DFT results

DFT-r2SCAN run on Cs2HfF6 (P-3m1) finished: hydrostatic bulk modulus = 24.6 GPa
DFT-r2SCAN run on Sr5Nb4O15 (P-3m1) finished: hydrostatic bulk modulus = 132 GPa
DFT-r2SCAN run on HfZrO4 (P4/nbm) finished: hydrostatic bulk modulus = 227 GPa
DFT-r2SCAN run on Ag2GeO3 (P212121) finished: hydrostatic bulk modulus = 86.8 GPa
r2SCAN+U run on Ca3Co2O6 (C2/c) finished: hydrostatic bulk modulus = 123 GPa; vs expt.: Ca3Co2O6 (R-3c): bulk modulus 154 GPa (powder, 295 K, synchrotron XRD in a diamond anvil cell to 32 GPa)
r2SCAN+rVV10 run on Ba4IrPd (C2/c) finished: hydrostatic bulk modulus = 5.4 GPa
r2SCAN+rVV10 run on Ge3As2P (C2/m) finished: hydrostatic bulk modulus = 23.2 GPa
DFT-r2SCAN run on LaMo6Se8 (R-3) finished: hydrostatic bulk modulus = 69.0 GPa